When GaAlF6 in R-3 is calculated with r2SCAN, the S$_{vib}$ at 50 K is 5.6 J/(mol K), the S$_{vib}$ at 100 K is 30.4 J/(mol K), the S$_{vib}$ at 200 K is 92.8 J/(mol K), the S$_{vib}$ at 298 K is 148.0 J/(mol K), the S$_{vib}$ at 600 K is 268.8 J/(mol K) and the S$_{vib}$ at 1000 K is 366.4 J/(mol K). When BaPtP in P21/c is calculated with r2SCAN+rVV10, the E$_{hull}$ is 20 meV per atom, the atomization energy per atom is 5.20 eV/atom, the Fermi-level density of states is 0.04 per eV per atom, the bare electronic specific heat coefficient γ is 0.27 mJ/(mol K²), the crystallographic density D$_x$ is 8.12 g/cc and the spin-orbit-corrected formation energy per atom is -1.216 eV/atom. Measurements on BaPtP (P213) find a Sommerfeld coefficient of 2.7 mJ/(mol K²) (from 2.0 to 3.2 K, from the heat capacity, on a polycrystal). We ran r2SCAN+rVV10 on Tl$_3$HgSe$_2$ in C2/m, #12 and found that its E$_{hull}$ is 48 meV per atom, its atomization energy per atom is 2.52 eV/atom, its Fermi-level density of states is 0.28 per eV per atom, its bare electronic specific heat coefficient γ is 3.90 mJ/(mol K²), its crystallographic density D$_x$ is 9.42 g/cc and its spin-orbit-corrected formation energy per atom is -0.277 eV/atom. When Mn$_4$Ni$_4$Pt$_5$ in I4/m, #87 is calculated with r2SCAN, the E$_{hull}$ is 107 meV per atom, the atomization energy per atom is 5.00 eV/atom, the Fermi-level density of states is 0.77 per eV per atom, the bare electronic specific heat coefficient γ is 23.5 mJ/(mol K²), the crystallographic density D$_x$ is 13.44 g/cc and the spin-orbit-corrected formation energy per atom is -0.375 eV/atom.